## Rb₂HgO₂ [I4/mmm]
HSE results
calculated lowest direct bandgap: 3.65 eV
calculated band-gap energy (incl. SOC): 3.45 eV
calculated spin-orbit-corrected direct band-gap energy: 3.63 eV

## carlinite (dithallium sulfide), cell and ions relaxed in r2SCAN+rVV10
HSE results
calculated lowest direct bandgap: 1.50 eV
experimental value: band gap = 1.12 eV (anti-CdI2-type superstructure, optical absorption)